DFT results

Within r2SCAN+rVV10, rocksalt RbH (space group Fm-3m) is found to have a Rb–H nearest-neighbor distance of 2.97 Å.
YGa4Al (space group Pmma) was studied in r²SCAN, where its imaginary part of the interband dielectric function at 3 eV equals 14 and its imaginary part of the interband dielectric function at 5 eV equals 5.2.
When Sr2RuO4 (I4/mmm) is measured, the shear modulus is 66.8 GPa (a Voigt average, at room temperature, from the elastic constants, on a single crystal), the C11 is 232 GPa (single crystal, 300 K, resonant ultrasound spectroscopy), the C12 is 106 GPa (single crystal, 300 K, resonant ultrasound spectroscopy) and the C13 is 71 GPa (300 K, resonant ultrasound spectroscopy). layered perovskite Sr2RuO4 was studied in revPBE+D3, where its shear modulus (isotropic average) equals 63.8 GPa, its polycrystalline Young's modulus E equals 166 GPa, its ν (polycrystalline) equals 0.301, its c11 equals 237 GPa, its c12 equals 137 GPa and its c13 equals 68.5 GPa.
a monoclinic Ni3Sn4 (100) contact to cubic GaP (110) was studied in r2SCAN+rVV10 with HSE06 band edges (remark: this method failed a lab check: a barrier's change between two metals on one substrate), where its Schottky barrier Φ_n equals 1.49 eV and its Schottky barrier Φ_p equals 0.719 eV.
Within PBEsol, ZnCd3Hg2S4Se2 (space group P1) is found to have a ΔE_mix vs. P1 Cd3Hg3S4Se2 and P1 Zn3Cd3S4Se2 of -5.438 meV atom⁻¹.
Within r²SCAN, Ba12Cl5F19 (space group P-62m) is found to have a modulus of rigidity (G) of 21.9 GPa, a Young's modulus (Y) of 58.2 GPa, a Poisson's ratio of 0.33, a crystallographic density D_x of 4.96 g/cc, a bulk modulus B of 55.5 GPa and a universal anisotropy of 0.03.
a vertical GaSe/MoSe2 heterostructure of monolayers was studied in r2SCAN+rVV10 with HSE06 band edges (remark: this method failed a lab check: barrier for holes), where its barrier height for holes going from MoSe2 to GaSe equals 0.723 eV.
Within HSE06, CsCuHfSe3 (space group Cmcm) is found to have a lattice thermal conductivity (LTC) along the highest-LTC direction, HSE06-BTE, 300 K of 2.03 W/m-K.